Computed values

1. La12RhIr6 (#148): DFT (r2SCAN) zz component of the Rh electric-field-gradient tensor in its principal axis system -7.08 ×10²¹ V/m², asymmetry parameter of the electric field gradient at Rh 0.00
2. WSe2 (#187): r2SCAN+rVV10 energy above the convex hull 9 meV per atom, E_coh 5.21 eV per atom, crystal density 8.89 g cm⁻³, heat of formation with spin-orbit effects included -0.580 eV per atom [measured: WSe2 (P63/mmc): cohesive energy = 5.13 eV per atom (heats of formation), density = 9.32 g/cm³, formation enthalpy = -190 kJ/mol (at 298 K)]